With DFT-HSE06, we obtain for BiHgBaNa [F-43m] (+1% (111) biaxial strain) a calculated energy gap of 1.05 eV.
Calculations on SrSO3 (strontium sulfite) [Pnma] with DFT-HSE06 yield a calculated energy gap of 6.25 eV.
Calculations on SrNiIrSi2 [I-4m2] with DFT-r2SCAN yield a calculated energy gap of 0.00 eV.
Experiment gives unstrained CaSnO3 (R-3) a band gap of 4.4 eV (powder, optical absorption). With DD-RSH-CAM, we obtain for ilmenite-type calcium stannate (+2% (0001) biaxial strain) a calculated energy gap of 5.99 eV.
Calculations on Mg15CaO16 [Pmmm] with DFT-HSE06 yield a calculated energy gap of 6.37 eV.
Calculations on Ag2YHoTe4 [Cmm2] with DFT-HSE06 (remark: 4f levels left out) yield a calculated energy gap of 1.43 eV.
In experiments on Sn (α), the band gap is 0.0 eV (300 K, direct). Calculations on Sn [Fm-3m] with DFT-HSE06 yield a calculated energy gap of 0.00 eV.
Calculations on Ce2N2Te [P-3m1] with DD-RSH-CAM yield a calculated energy gap of 1.05 eV.
Calculations on NbRbI5Cl [P1] with DFT-HSE06 yield a calculated energy gap of 1.27 eV.
With GW (G0W0 from r2SCAN), we obtain for FeSn2(BO3)2 [C2/m] a calculated energy gap of 1.20 eV.
Calculations on CsNa4Hg3F12 [Im-3] with DFT-HSE06 yield a calculated energy gap of 0.00 eV.
With DD-PBE0, we obtain for Ga2InN3 [Imm2] (+2% (100) biaxial strain) a calculated energy gap of 1.19 eV.
With DFT-HSE06, we obtain for H4O10USe2 [P2_1/c] a calculated energy gap of 4.47 eV.
Calculations on Hg2RuBr8 [P-1] with r2SCAN+rVV10 yield a calculated energy gap of 0.41 eV.
Calculations on Mo2Br7Cl [Cm] with PBEsol+DMFT yield a calculated energy gap of 0.00 eV.
With DFT-r2SCAN, we obtain for InScZnO4 [Imma] a calculated energy gap of 3.01 eV.
Calculations on PtSrTe [P6_3/mmc] with r2SCAN+rVV10 yield a calculated energy gap of 0.00 eV.
With DFT-r2SCAN, we obtain for BaIn2Sn3 [C2/m] a calculated energy gap of 0.00 eV.
With HSE12, we obtain for a (110) film of Fe4IrAl5 (about 8 Å thick, with Ga for the outermost Al) a calculated energy gap of 0.00 eV.
With DFT-r2SCAN, we obtain for CoFe3Si4 [R3] a calculated energy gap of 0.00 eV.
With DFT-HSE06, we obtain for (NO)(BrF4) [I4cm] a calculated energy gap of 3.33 eV.
Calculations on Zr5MoRu4 [P4/mmm] with DFT-r2SCAN yield a calculated energy gap of 0.00 eV.
With HISS, we obtain for SrSbAs2 [C2/m] a calculated energy gap of 0.83 eV.
Calculations on LiCmOSe [P4/nmm] with DFT-HSE06 yield a calculated energy gap of 3.38 eV.